Computed values

Within r²SCAN, monoclinic Na2SiN2 (#12) (fixed Na2CN2 cell) is found to have a calculated direct gap Eg,dir of 1.865 eV.

CBr3F3Ge (C2/m) (on the lattice of CCl3F3Ge) was studied in HSE06+D3, where its calculated direct gap Eg,dir equals 4.740 eV and its harmonic mean of the directional hole effective masses equals 1.784 m0.

tetragonal CsSrBi (#129) (external pressure of 3 GPa) was studied in HSE, where its calculated direct gap Eg,dir equals 1.724 eV, its isotropic shear modulus μ (Hill approximation) equals 5.99 GPa, its VRH-averaged elastic modulus E equals 16.69 GPa, its elastic stiffness constant C11 equals 39.22 GPa, its elastic stiffness constant C12 equals 16.16 GPa and its elastic stiffness constant C13 equals 20.67 GPa.

Within r²SCAN0, zinc-blende InP (F-43m) (+2% biaxial strain in the (110) plane) is found to have a calculated direct gap Eg,dir of 2.116 eV, a strain energy per atom of 8.927 meV per atom and an average of the two in-plane principal stresses (tension taken as positive) of 2.878 GPa. When unstrained InP (zincblende, F-43m) is measured, the band gap is 1.42 eV (direct).

Within GW (G₀W₀@HSE06), ZrGeO4 (C2/m) is found to have a calculated direct gap Eg,dir of 6.737 eV and a median photon energy hν for optical transitions of 12.03 eV.

Within GW (G₀W₀@r²SCAN), rhombohedral Al4TeSeS2 (#160) (external pressure of 2 GPa) is found to have a calculated direct gap Eg,dir of 2.538 eV.

Within HSE, Al2CO (R-3m) is found to have a calculated direct gap Eg,dir of 1.760 eV and a harmonic mean of the directional hole effective masses of 0.616 m0.

Within HSE, trigonal CdZn5S4Te2 (#156) (fixed MgZn5S4Te2 cell) is found to have a calculated direct gap Eg,dir of 0.490 eV.

Within M05-2X, rhombohedral CaPdCl6 (#166) (remark: doubtful: the run may have ended in a false, metastable or unconverged electronic or spin state) is found to have a calculated direct gap Eg,dir of 4.531 eV.

Within HSE, a (100)-oriented surface of monoclinic Sr5N2Se2 (#12) (11.5 Å thick film) is found to have a calculated direct gap Eg,dir of 1.723 eV.

Within HSE, CsRbPdSi2 (P3m1) is found to have a calculated direct gap Eg,dir of 0.970 eV and a harmonic mean of the directional hole effective masses of 0.648 m0.

Within HSE12s, monoclinic Cs2RbInF4 (#10) is found to have a calculated direct gap Eg,dir of 4.359 eV, an isotropic shear modulus μ (Hill approximation) of 9.43 GPa, a VRH-averaged elastic modulus E of 25.35 GPa, a ν_VRH of 0.344, a polycrystalline longitudinal elastic wave velocity vl of 2.949 km s⁻¹ and a shear sound speed (polycrystalline) of 1.438 km s⁻¹.

Within HSE, β-silicon nitride (#176) is found to have a calculated direct gap Eg,dir of 6.043 eV. In the lab, Si3N4 (cubic spinel, Fd-3m) shows a band gap of 4.8 eV (powder, soft X-ray absorption and emission spectroscopy).

Within r²SCANh, triclinic C18H10Cl2O2S2 (#2) is found to have a calculated direct gap Eg,dir of 1.973 eV. In the lab, C18H10Cl2O2S2 (P-1) shows an optical gap of 2.08 eV (295 K, optical spectroscopy).

Within HSE, Rb3NbSeTe3 (R3m) (+2.4% biaxial strain in the (0001) plane, other dimensions held) is found to have a calculated direct gap Eg,dir of 1.965 eV.

triclinic C16H22O8 (#2) was studied in HSE06+D3(BJ) (remark: doubtful: the cell isn't fully relaxed), where its calculated direct gap Eg,dir equals 3.993 eV and its harmonic mean of the directional hole effective masses equals 3.890 m0.